Calculated properties

CsNaZn3O4 (space group P21/c), temperature: 300 / Boltzmann equation in PET-MAD, on a structure that the potential relaxed and DFT didn't / mean lattice thermal conductivity at 300 K by the Boltzmann equation in a learned potential 1.25 W/(m K) / lattice thermal conductivity in its best direction at 300 K by the Boltzmann equation in a learned potential 1.29 W/(m K) / lattice thermal conductivity in its worst direction at 300 K by the Boltzmann equation in a learned potential 1.22 W/(m K) / ratio of the best direction's lattice thermal conductivity to the worst's at 300 K by the Boltzmann equation in a learned potential 1.06 / mean lattice thermal conductivity with one isotope of each element at 300 K by the Boltzmann equation in a learned potential 1.25 W/(m K) / mean width of the phonons, as a share of their frequency, at 300 K by the Boltzmann equation in a learned potential 3.88 %
La2 S3 (space group Immm), temperature: 300 / Boltzmann equation in PET-MAD, on a structure that the potential relaxed and DFT didn't / mean lattice thermal conductivity at 300 K by the Boltzmann equation in a learned potential 5.46 W/(m K) / lattice thermal conductivity in its best direction at 300 K by the Boltzmann equation in a learned potential 7.13 W/(m K) / lattice thermal conductivity in its worst direction at 300 K by the Boltzmann equation in a learned potential 3.34 W/(m K) / ratio of the best direction's lattice thermal conductivity to the worst's at 300 K by the Boltzmann equation in a learned potential 2.14 / mean lattice thermal conductivity with one isotope of each element at 300 K by the Boltzmann equation in a learned potential 5.47 W/(m K) / mean width of the phonons, as a share of their frequency, at 300 K by the Boltzmann equation in a learned potential 1.84 %; vs experiment: La2 S3 (phase not stated): thermal conductivity = 2.3 W/(m K) (293 K)
ilmenite-type MgMnO3, temperature: 300 / Boltzmann equation in PET-OMat, on a structure that the potential relaxed and DFT didn't (remark: without scattering by spins) / mean lattice thermal conductivity at 300 K by the Boltzmann equation in a learned potential 17.89 W/(m K) / lattice thermal conductivity in its best direction at 300 K by the Boltzmann equation in a learned potential 19.65 W/(m K) / lattice thermal conductivity in its worst direction at 300 K by the Boltzmann equation in a learned potential 14.36 W/(m K) / ratio of the best direction's lattice thermal conductivity to the worst's at 300 K by the Boltzmann equation in a learned potential 1.37 / mean lattice thermal conductivity with one isotope of each element at 300 K by the Boltzmann equation in a learned potential 18.12 W/(m K) / lattice thermal conductivity along a at 300 K by the Boltzmann equation in a learned potential 19.65 W/(m K)
calcite-type ScBO3 (space group R-3c), temperature: 300 / Boltzmann equation in PET-MAD, on a structure that the potential relaxed and DFT didn't / mean lattice thermal conductivity at 300 K by the Boltzmann equation in a learned potential 16.48 W/(m K) / lattice thermal conductivity in its best direction at 300 K by the Boltzmann equation in a learned potential 17.09 W/(m K) / lattice thermal conductivity in its worst direction at 300 K by the Boltzmann equation in a learned potential 16.18 W/(m K) / ratio of the best direction's lattice thermal conductivity to the worst's at 300 K by the Boltzmann equation in a learned potential 1.06 / mean lattice thermal conductivity with one isotope of each element at 300 K by the Boltzmann equation in a learned potential 16.63 W/(m K) / mean width of the phonons, as a share of their frequency, at 300 K by the Boltzmann equation in a learned potential 1.24 %; vs experiment: thermal conductivity = 23 W/(m K) (along c, 300 K, absolute steady-state longitudinal heat flow)